First-principles data

As measured, BaAl2O4 (P63) has an optical gap of 6.5 eV (roughly, at 10 K, by ultraviolet excitation spectroscopy, on a powder). Zr$_{\mathrm{Al}}$ in paraelectric barium aluminum oxide (1 of 12 replaced) was studied in PBE0, where its computed largest energy gap near the Fermi level equals 4.036 eV, its computed energy gap between occupied and unoccupied states equals 1.819 eV, its net spin magnetic moment per cell equals 1 μ_B and its largest single-site spin moment (m$_{max}$) equals 0.058 μ_B.
Within r2SCAN meta-GGA, orthorhombic La$_2$CuAlS$_5$ (Cmc2$_1$) is found to have a root-mean-square displacement of La along one axis at 0 K of 0.036 Å, a root-mean-square displacement of Cu along one axis at 0 K of 0.054 Å, a root-mean-square displacement of Al along one axis at 0 K of 0.052 Å and a root-mean-square displacement of S along one axis at 0 K of 0.051 Å.
Within r2SCAN+rVV10, orthorhombic SrZrO$_3$ (001) on top of LaYO$_3$ (100) is found to have a work of separation W$_{sep}$ of 2.71 J/m², a shortest nearest-neighbor distance across the interface of 2.09 Å and an interface dipole of 0.00538 eV.
Within r2SCAN meta-GGA, tetragonal CuZn$_2$AlS$_4$ (I$\bar{4}$2m) (temp. 600 K) is found to have a phononic part of the thermal conductivity for heat flow along the crystallographic a axis of 5.2 W/m·K, a b-axis lattice thermal conductivity of 5.2 W/m·K and a κ$_{lat}$ (c axis) of 5.3 W/m·K.
tetragonal RaCaGe (P4/nmm) was studied in r2SCAN shifted to the HSE06 gap, where its computed excess of the optical onset over the energy gap equals 0.01 eV, its E$_{onset}$ (direct absorption, α = 10/μm) equals 1.48 eV, its α at 589 nm (direct transitions only) equals 42 per μm and its theoretical maximum power conversion efficiency of a 0.5 μm thick solar cell from direct absorption equals 13.6 %.
Within r2SCAN meta-GGA, tetragonal LaRuGa$_5$ (P4/mmm) is found to have a number of 5d electrons per lanthanum atom in filled states of 2.6, a lanthanum 5d band centre (filled states only, Fermi level at zero) of -2.55 eV, a number of 4f electrons per lanthanum atom in filled states of 0.2, a lanthanum 4f band centre (filled states only, Fermi level at zero) of -1.49 eV, a number of 4d electrons per ruthenium atom in filled states of 7.5 and a ruthenium 4d band centre (filled states only, Fermi level at zero) of -2.21 eV.
AgNiPtO4 (Imma) was studied in r2SCAN+U, where its mean atoms-in-molecules (AIM) charge on Ag equals 0.80 e, its mean atoms-in-molecules (AIM) charge on Ni equals 1.39 e, its mean atoms-in-molecules (AIM) charge on Pt equals 1.60 e and its mean atoms-in-molecules (AIM) charge on O equals -0.95 e.
Within r2SCAN+rVV10, monoclinic C$_{15}$H$_7$N$_3$S$_2$ (P2$_1$/m) is found to have an average electron effective mass of 4.60 m₀.
hexagonal La$_{17}$ScZn$_{18}$Si$_{18}$ (P$\bar{6}$2m) was studied in r2SCAN meta-GGA (remark: the magnetic order is undecided), where its total magnetic moment per atom equals 0.04 μB per atom.
rhombohedral WBSe$_3$ (R$\bar{3}$m) was studied in DD-r2SCANH with spin-orbit coupling, where its difference between the lowest direct and fundamental band gaps (E$_{dir}$ − E$_g$) in DD-r2SCANH equals 0.16 eV.
tetragonal CaCuTe$_2$ (P4/mmm) was studied in DFT (PBEsol), where its average volume per atom equals 26.1 Å^3/atom.
Within r2SCAN meta-GGA, monoclinic Sc$_2$OSe$_2$ (C2/m) (temp. 300 K) is found to have a phonon thermal conductivity (κ$_{ph}$) of 7.1 W/m·K, a k$_L$ (no isotope scattering) of 7.3 W/m·K, a lattice thermal conductivity at a grain size of 100 nm of 4.5 W/m·K, a lattice thermal diffusivity of 3.9 mm²/s, a volumetric specific heat at constant volume of 1.81 MJ/(m³ K) and a heat-capacity-weighted anharmonic linewidth (% of frequency) of 1.5.
Within r2SCAN meta-GGA, monoclinic PdPtB (P2/m) is found to have a computed E$_g$ (with SOC) of 0.00 eV.
orthorhombic Ba$_3$Ag$_2$Ga$_9$ (Immm) was studied in r2SCAN meta-GGA, where its 5d-projected local density of states at the Fermi level per eV per barium atom equals 0.34, its 4d-projected local density of states at the Fermi level per eV per silver atom equals 0.049, its 4s-projected local density of states at the Fermi level per eV per gallium atom equals 0.041 and its 4p-projected local density of states at the Fermi level per eV per gallium atom equals 0.27.
Within r2SCAN+rVV10, orthorhombic BaSrMgSe$_3$ (Pnma) (temp. 600 K) is found to have a phononic part of the thermal conductivity for heat flow along the crystallographic a axis of 0.87 W/m·K, a b-axis lattice thermal conductivity of 1.1 W/m·K and a κ$_{lat}$ (c axis) of 0.71 W/m·K.
monoclinic Rb$_2$LiTiCl$_6$ (C2/m) was studied in r2SCAN+U+rVV10, where its ⟨μ$_{spin}$(Ti)⟩ including induced moments equals 1 μ_B.
cubic TiCrRuAl (F$\bar{4}$3m) was studied in r2SCAN meta-GGA, where its bulk modulus K equals 178 GPa.
Within r2SCAN meta-GGA, V5Mn (C2/m) is found to have an EFG V$_{zz}$ (Mn) of 1.91 ×10²¹ V/m², a manganese electric field gradient (EFG) asymmetry parameter of 0.80, a size of the Mn NMR quadrupolar coupling C$_Q$ of 15.3 MHz and a Mn NQR frequency ν$_{NQR}$ (highest line) of 4.17 MHz.
Within r2SCAN meta-GGA, monoclinic Ba$_3$Pd$_4$In$_7$ (C2/m) is found to have a formation energy from the elements of -0.62 eV/atom.
Within r2SCAN meta-GGA, the (01$\bar{1}$8) facet of rhombohedral Hf$_2$Zr$_2$CN$_3$ (R$\bar{3}$m) is found to have a surface energy γ of 1.69 J/m².
Within HSE06 hybrid DFT, KBeAs (P-6m2) (remark: doubtful) is found to have an average electron effective mass of 0.46 m₀.
Within PBEsol+U, orthorhombic CuMnPdO$_4$ (Imma) is found to have a total (electronic + ionic) dielectric constant of 22.7.
Within DFT (PBEsol), trigonal In$_4$Ga$_2$P$_3$As$_3$ (P3m1) (at 4 gigapascals) is found to have a wavenumber of the lowest-lying optical phonon at the Brillouin zone centre (negative if imaginary) of 27.61 cm-1.
Within r2SCAN+U, orthorhombic CuNiF$_4$ (Cmmm) is found to have an average Bader volume per Cu atom of 8.7 Å3, an average Bader volume per Ni atom of 8.9 Å3 and an average Bader volume per F atom of 12.3 Å3.